DFT results

FeTl5Cl8 [No. 216] by HSE06 hybrid DFT -> calculated E_g^dir 2.25 eV, calculated band gap with SOC 2.22 eV
InZnCdOF5 [No. 7] by HSE06 hybrid DFT -> calculated E_g^dir 3.79 eV
Al3GaN4 [No. 166], uniaxial strain ε = +0.75% along [1-100] by MN15-L -> calculated E_gap 4.5 eV [experimental value: Al0.75Ga0.25N (alloy, wurtzite, P63mc): band gap = 5.25 eV (film, 300 K, deep-UV photoluminescence)]
IrYSbO [No. 129], 121Sb Mössbauer resonance by r2SCAN meta-GGA -> Sb isomer shift relative to InSb 1.46 mm/s, e²qQ for Sb 5.07 mm/s, electric field gradient V_zz at Sb -11.6 ×10²¹ V/m², EFG asymmetry parameter η at the Sb site 0.00
CoLa3Te [No. 62] by r2SCAN+rVV10 -> total magnetic moment per atom 0.0 μ_B/atom
SrIr5Zn7 [Imm2] by r2SCAN meta-GGA -> real part ε_1 of the complex permittivity for 633 nm light -2.1, imaginary part of the dielectric function at 633 nm 21
Rh2CrNa3Se6 [No. 12] by r2SCAN meta-GGA -> total magnetic moment per atom 0.0 μ_B/atom
Li3NbO4(110)/CaZrO3(001) by r2SCAN+rVV10 with HSE06 band edges -> ΔE_v (Li3NbO4 relative to CaZrO3) -0.80 eV, ΔE_c (Li3NbO4 relative to CaZrO3) -0.95 eV